In the lab, LiGaGeO4 (R-3) shows a volume of 12.41 Å³/atom (diffraction). At the r2SCAN meta-GGA level, tetragonal LiGaGeO4 (I-4, #82) shows a volume of 13 Å³ per atom.

According to r2SCAN meta-GGA, cubic Ba3Zn5In2O11 (F-43m, #216) has an electrons per atom (filled shells, In 5p) of 0.7, a band centre from the valence band top (filled shells, In 5p) of -3.00 eV, an electrons per atom (filled shells, O 2p) of 5.3 and a band centre from the valence band top (filled shells, O 2p) of -2.12 eV.

According to phonons at Γ and the response to a field (r2SCAN), Zn2PN3 (Cmc21) has a static permittivity, as AMSET was given it of 10.4 and a polar phonon's effective energy of 78 meV.

At the r2SCAN+U level, FrUCl5 (C2/m) shows a formation energy of -2.2 eV per atom.

According to r2SCAN meta-GGA, CaYNi2As2 (P-3m1) has an interband ε2 (3 eV) of 4.9 and an interband ε2 (5 eV) of 7.4.

At the SevenNet-0 (machine-learned potential) level, the (101) surface plane of scheelite-type lutetium orthovanadate (I41/a, #88) (13.5 Å thick layer) shows a surface energy of 0.9 J/m².

According to r2SCAN meta-GGA, lithium niobite (LiNbO2) has an energy above hull of 0.0 meV/atom, a cohesive energy of 6.03 eV/atom and a density of 5.75 g/cm³.

According to r2SCAN+rVV10, YFe (R-3m) has a magnetisation of 0.39 T and a spin polarisation at Fermi level of -11 %.

At the r2SCAN+rVV10 level, monoclinic Rb2UO2Cl4 (C2/m, #12) shows a field gradient Vzz (O) of 0.44 ×10²¹ V/m², a field gradient's asymmetry (O) of 0.90, a quadrupole coupling size (O) of 0.270 MHz, a highest NQR line (O) of 0.073 MHz, a field gradient Vzz (Cl) of -6.02 ×10²¹ V/m² and a field gradient's asymmetry (Cl) of 0.68.

According to r2SCAN meta-GGA, cubic Cr7Ge (Pm-3, #200) (ε_biax = -2% in the (111) plane) has a lattice constant a of 4.508 Å, a density of 7.922 g/cm³, a longest distance from Cr to its first shell of neighbours of 2.823 Å and a strain normal to the (111) plane of 2.188 %.

At the r2SCAN+D3(BJ)-ATM level, tetragonal CuAl3As2Se2 (P-4m2, #115) shows a calculated band gap of 1.4 eV.

At the DFT (PBEsol) level, orthorhombic potassium tin tribromide (KSnBr3) (Cmcm, #63) shows a formation energy of -1.3 eV per atom.

At the r2SCAN meta-GGA level, rhombohedral Sr3Rh7P2 (R-3m, #166) shows an electrons per atom (filled shells, Rh 4d) of 8.4, a band centre from the Fermi level (filled shells, Rh 4d) of -2.28 eV, an electrons per atom (filled shells, P 3p) of 3.3 and a band centre from the Fermi level (filled shells, P 3p) of -5.53 eV.

In the lab, unstrained SiC (cubic, F-43m) shows a smallest direct gap of 6.0 eV (300 K). At the HSE06 hybrid DFT level, 2H-silicon carbide (uniaxially strained by -1.5% along [0001]) shows a calculated smallest direct gap of 5.006 eV.

At the HSE06 hybrid DFT level, interstitial Ru in rhombohedral YOF (R-3m) shows a transition level above valence band (+1/0) of 4.69 eV and a transition level below conduction band (+1/0) of 1.96 eV.

According to HSE06 hybrid DFT, orthorhombic Ti3Sn (applied [100]–[010] shear of +3.38%) has a calculated band gap of 0.0 eV.

According to r2SCAN meta-GGA, trigonal Ho2O2Se (P-3m1, #164) (remark: without LO-TO splitting) has a highest zone-center phonon frequency of 477 cm⁻¹.

At the r2SCAN meta-GGA level, monoclinic AgPtO2 (P2/m, #10) shows a bulk over shear modulus of 3.85, a longitudinal sound speed of 4.31 km/s, a transverse sound speed of 1.89 km/s, a mean sound speed of 2.14 km/s, a Debye temperature of 267 K and a minimum lattice thermal conductivity of 0.79 W/(m K).

According to HSE06 hybrid DFT, the (001) surface plane of tetragonal KMnAs (P4/nmm, #129) (outermost layer K, subsurface As, from the bulk band edges) (remark: The ionisation energy lies outside the usual range, so it may be wrong) has a surface electron affinity of -0.1 eV.

According to r2SCAN meta-GGA, hexagonal YGaSi (P63/mmc, #194) has a states at the Fermi level per eV per atom of its element (Y 4d) of 0.26, a states at the Fermi level per eV per atom of its element (Ga 4s) of 0.048, a states at the Fermi level per eV per atom of its element (Ga 4p) of 0.10 and a states at the Fermi level per eV per atom of its element (Si 3p) of 0.074.

According to r2SCAN+rVV10, monoclinic ordered ZnTe0.5Se0.5 (Cm, #8) (T = 600 K) has a lattice thermal conductivity of 4.7 W/(m K), an isotopically pure lattice thermal conductivity of 4.8 W/(m K), a lattice thermal conductivity in 100 nm grains of 2.9 W/(m K), a lattice thermal diffusivity of 2.9 mm²/s, an isochoric heat capacity of 1.63 MJ/(m³ K) and a heat capacity weighted anharmonic linewidth percent of frequency of 2.8.

According to DD-RSH-CAM, SeO2Cl2 (Fdd2) has a calculated smallest direct gap of 6.247 eV.

At the r2SCAN meta-GGA level, rhombohedral ZrWCSi (R3m, #160) shows a formation energy of -0.3 eV per atom.

According to PET-OMat-S (machine-learned potential), monoclinic Ag3P11 (Cm, #8) (ε_biax = -3% in the (001) plane) has an energy relative to the unstrained cell of 11.52 meV/atom and a mean in-plane stress, positive in tension of -3.034 GPa.

According to PET-OMAD-S (machine-learned potential), orthorhombic Pd2InPb3 (Fmm2, #42) has a volume of 22 Å³ per atom.

At the MACE-MPA-0 (machine-learned potential) level, Ba2EuCaMg2 (I4/mmm) (remark: not the ground state) shows a volume of 42 Å³ per atom.

At the r2SCAN meta-GGA level, Hf2TaPt9 (P4/mmm) shows a unscreened plasma energy of free electrons of 2.53 eV, a least unscreened plasma energy over polarisations of 2.02 eV, a lowest plasmon of 13.59 eV, a sunlight absorbed by an opaque piece of 47 %, a daylight through a 10 nm film of 15 % and a width of hyperbolic range of 0.00 eV.

At the r2SCAN with spin–orbit coupling level, MoMn2PtN (P4/mmm) shows a magnetic anisotropy constant of 4.81 MJ/m³ and a magnetic anisotropy energy of 0.97 meV per magnetic atom.

At the HSE06 hybrid DFT level, rhombohedral AmAt3 (R-3, #148) shows a calculated band gap of 0.0 eV.

At the r2SCAN+rVV10 shifted to the HSE06 gap level, monoclinic C6H14N8O10S (C2/c, #15) shows a refractive index at 589 nm (nearly perpendicular to the bc plane) of 1.57, a refractive index at 589 nm (along b) of 1.71 and a refractive index at 589 nm (at 4° from c) of 1.83.

According to r2SCAN+rVV10, amorphous antimony-tellurium-selenium (58 at.% Sb, 20 at.% Te and 22 at.% Se) (remark: a learned potential made the glass) has a density of 5.813 g/cm³, a Young's modulus of 24.668 GPa, a mean coordination of 2.740, a mean bond length of 2.820 Å and a formation energy of -0.016 eV/atom.

According to r2SCAN+rVV10, Pnma PtGe(011) on P-3m1 Pr2O3(01-11) has a shortest distance across of 1.84 Å and an interface dipole of 1.71 eV.